FrBi(CO3)2 (space group C2/c) by HSE06 → theoretical band gap 5.73 eV
chalcopyrite copper aluminum sulfide, manganese-on-copper substitution, under the most favorable growth conditions for the defect by r2SCAN with HSE06 band edges → defect formation energy at the valence band maximum (q = 0) 1.50 eV, defect formation energy at the valence band maximum (q = -1) 4.99 eV, defect formation energy at the valence band maximum (q = -2) 8.05 eV, defect formation energy at the valence band maximum (q = -3) 11.79 eV
W3Se4 (space group R-3) by MACE-MPA-0 (machine-learned potential) (remark: without LO-TO splitting) → ω_max(Γ) 224 cm^-1
Nb2Co5GaB2 (space group P4/mbm) by r2SCAN → nearest-neighbour bond length d(Co–B) 2.05 angstrom, nearest-neighbour bond length d(Co–Ga) 2.48 angstrom, nearest-neighbour bond length d(Nb–B) 2.49 angstrom
Ca2MgIrO6 (space group P21/c) by HSE06 → theoretical band gap 1.64 eV
Sr2CuWO6 (strontium copper tungstate) (space group I4/mmm) by HSE06 → largest unsigned sphere-projected magnetic moment among copper sites 0.79 μ_B; vs measured: Sr2CuWO6 (I4/m): ordered moment = 0.57 μB (for Cu, at 3 K, by neutron diffraction, on a powder)
Cu5SnGe (space group P4/mmm) by r2SCAN → shear modulus of elasticity 37.6 GPa, Young's modulus 102 GPa, Poisson's ratio σ 0.36, theoretical density 8.41 g cm⁻³, incompressibility K 121 GPa, universal anisotropic index 0.83
WCo2Pt (space group I-4m2) by r2SCAN → elastic stiffness C11 318 GPa, elastic stiffness C12 221 GPa, elastic stiffness C13 194 GPa, elastic stiffness C33 446 GPa, elastic stiffness C44 163 GPa, elastic stiffness C66 181 GPa
Tl4RhRu3O14 (space group R-3m) by r2SCAN → theoretical density 9.05 g cm⁻³, formation energy ΔEcp relative to the most competing phases -14 meV per atom, E_coh 4.31 eV per atom, density of states at the Fermi level 0.27 per eV per atom
Zr2HfNbSe8 (space group C2/m) by r2SCAN+rVV10 → frequency of the lowest Γ-point optical mode (negative values denote imaginary frequencies) 63.43 cm^-1
LaTaON2 (lanthanum tantalum oxynitride) (space group Fmmm), neutral lanthanum vacancy defect, La-rich chemical potentials by r2SCAN (remark: Another defect let the crystal relax to a form that is 4 meV per atom lower, so the crystal is unstable at 0 K) → formation energy before geometry optimization 10.04 eV
BiBS3O12 (space group C2/c) by r2SCAN shifted to the HSE06 gap + spin-orbit coupling → optical absorption edge at 1 μm⁻¹ (direct transitions only) 4.99 eV, theoretical E_onset − Eg 0.02 eV, optical absorption edge at 10 μm⁻¹ (direct transitions only) 5.07 eV, coefficient of direct absorption for 589 nm light 0.00 per μm, ideal solar conversion efficiency of a 0.5 micron thick PV cell without phonon-assisted absorption 0.0 %
WTeS on HfSSe by r2SCAN+rVV10 with HSE06 band edges → CBO (WTeS − HfSSe) 0.399 eV
MgCuAs (space group P4/nmm), hydrogen interstitial by r2SCAN with HSE06 band edges → trap level Et − Ev (0/1−) 0.01 eV, trap depth Ec − Et (0/1−) 0.22 eV
GdHO (space group F-43m) by r2SCAN → average volume per atom 12.9 A^3/atom
C22H24Cl2Cu2F2N4O12 (space group P-1) by r2SCAN+rVV10 → ⟨q_Bader⟩(N) -1.27 e, ⟨q_Bader⟩(H) 0.14 e, ⟨q_Bader⟩(Cu) 1.16 e, ⟨q_Bader⟩(C) 0.34 e, ⟨q_Bader⟩(O) -1.10 e, ⟨q_Bader⟩(Cl) 3.30 e